{"formula": "Y2MgCu2", "sg": "P4/mbm", "observed": "volume = 21.76 Å³/atom (diffraction)", "xc": "DFT-r2SCAN", "volume [Å³ per atom]": 22}
{"formula": "Ag2ScTe3", "sg": "C2/m", "xc": "r²SCAN+rVV10", "resistivity times mean free path along worst axis [×10⁻¹⁶ Ω m²]": 67.1}
{"formula": "Ca2Cu2HfS5", "sg": "C2/m", "xc": "r²SCAN + SOC", "valence spin splitting [meV]": 0.00, "valence spin splitting coefficient α [eV Å]": 0.00, "conduction spin splitting [meV]": 0.00, "conduction spin splitting coefficient α [eV Å]": 0.00}
{"formula": "TlCuTiS3", "sg": "P21/m", "xc": "DFT-r2SCAN", "remark": "doubtful", "hole mass (harmonic mean over directions) [m_e]": 1.019}
{"formula": "Cs3BaSr2Br9", "sg": "P-3m1", "xc": "r²SCAN + SOC", "valence spin splitting [meV]": 0.00, "valence spin splitting coefficient α [eV Å]": 0.00, "conduction spin splitting [meV]": 0.00, "conduction spin splitting coefficient α [eV Å]": 0.00}
{"formula": "Ag2Cr3TaS8", "sg": "R-3m", "xc": "DFT-r2SCAN", "bulk modulus [GPa]": 86}
{"formula": "antifluorite distrontium silicide(331) surface", "case": "Sr termination above Si, from the bulk band edges", "xc": "DFT-r2SCAN", "surface ionization energy [eV]": 2.9}
{"formula": "SrCaZnIn", "sg": "F-43m", "case": "(110) surface, ending in SrCaZnIn over SrCaZnIn", "xc": "DFT-r2SCAN", "outer atoms move out from slab middle (Sr) [Å]": 0.30, "outer atoms move out from slab middle (Ca) [Å]": -0.07, "outer atoms move out from slab middle (Zn) [Å]": -0.33, "outer atoms move out from slab middle (In) [Å]": -0.04}
{"formula": "HSO3F (fluorosulphonic acid)", "sg": "P212121", "xc": "r²SCAN+rVV10", "elastic constant (C44) [GPa]": 12.6, "elastic constant (C55) [GPa]": 7.7, "elastic constant (C66) [GPa]": 7.4}
{"formula": "SnSi4", "sg": "C2/m", "xc": "DFT-r2SCAN", "density [g/cm³]": 3.388, "mean distance to the nearest neighbour [Å]": 2.392, "lattice constant a [Å]": 13.28, "lattice constant b [Å]": 3.993, "lattice constant c [Å]": 9.812, "β of the conventional cell [°]": 119.5}
{"formula": "NbTe4", "sg": "P4/mcc", "xc": "r²SCAN+rVV10", "resistivity times mean free path along worst axis [×10⁻¹⁶ Ω m²]": 77.2}
{"formula": "LaMg9Al3", "sg": "C2/m", "xc": "DFT-r2SCAN", "shear modulus [GPa]": 34.8, "Young's modulus [GPa]": 84.4, "Poisson ratio": 0.21, "density [g/cm³]": 2.54, "hydrostatic bulk modulus [GPa]": 49.1, "universal anisotropy index": 0.10}
{"formula": "VPd4Pt4", "sg": "I4/mmm", "xc": "DFT-r2SCAN", "quadrupole coupling size (Pd) [MHz]": 48.0, "highest NQR line (Pd) [MHz]": 13.7}
{"formula": "LiBa4Sb3O12", "sg": "Im-3m", "xc": "DFT-r2SCAN", "static dielectric constant": 25}
{"formula": "BaNi2Si", "sg": "Pmmn", "xc": "DFT-r2SCAN", "states at the Fermi level per eV per atom of its element (Ba 5d)": 0.39, "states at the Fermi level per eV per atom of its element (Ni 3d)": 0.36, "states at the Fermi level per eV per atom of its element (Si 3p)": 0.26}
{"formula": "Y2NiGa", "sg": "P4/mmm", "xc": "DFT-r2SCAN", "mean interband ε2 from 800 to 2500 nm": 32}